{"formula": "MgCdSe₄", "sg": "P2₁/c", "xc": "HSE06", "calculated energy band gap [eV]": 1.82}
{"formula": "K₂WO₂(P₂O₇)", "sg": "C2/c", "xc": "HSE06", "calculated energy band gap [eV]": 5.52}
{"formula": "CsLiS", "sg": "R-3m", "xc": "vdW-DF", "calculated energy band gap [eV]": 1.39}
{"formula": "cubic Mg₂Ge", "xc": "HSE06", "calculated energy band gap [eV]": 0.51, "expt.": "band gap = 0.54 eV (antifluorite, 298 K)"}
{"formula": "ZrVSe₄", "sg": "P2₁", "xc": "PBEsol", "calculated energy band gap [eV]": 0.00}
{"formula": "R-Nb₂O₅", "sg": "C2/m", "xc": "DD-PBE0+SOC", "calculated energy band gap [eV]": 3.94, "expt.": "Nb2O5 (amorphous): band gap = 3.4 eV"}
{"formula": "GaTeSe (Se fraction 0.636)", "sg": "P6₃/mmc", "case": "chemically disordered alloy", "xc": "HSE06", "calculated energy band gap [eV]": 1.56}
{"formula": "VPt2S6", "sg": "R-3", "case": "spins ferromagnetic", "xc": "rVV10", "calculated energy band gap [eV]": 0.00}
{"formula": "TiAu₂", "sg": "I4/mmm", "case": "+2.4% (100) biaxial strain, out-of-plane dimension fixed", "xc": "HSE06", "calculated energy band gap [eV]": 0.00}
{"formula": "CsNO₃", "sg": "R3m", "xc": "DD-RSH-CAM with spin-orbit coupling", "calculated energy band gap [eV]": 9.03}
{"formula": "cubic CsCdCl₃", "sg": "Pm3̄m", "xc": "PBEsol", "calculated energy band gap [eV]": 1.63, "expt.": "CsCdCl3 (P63/mmc): optical gap = 4.75 eV (optical absorption)"}
{"formula": "C₄Cl₆", "sg": "R3̄m", "case": "at 4.5 GPa", "xc": "HSE06+D3", "calculated energy band gap [eV]": 5.05}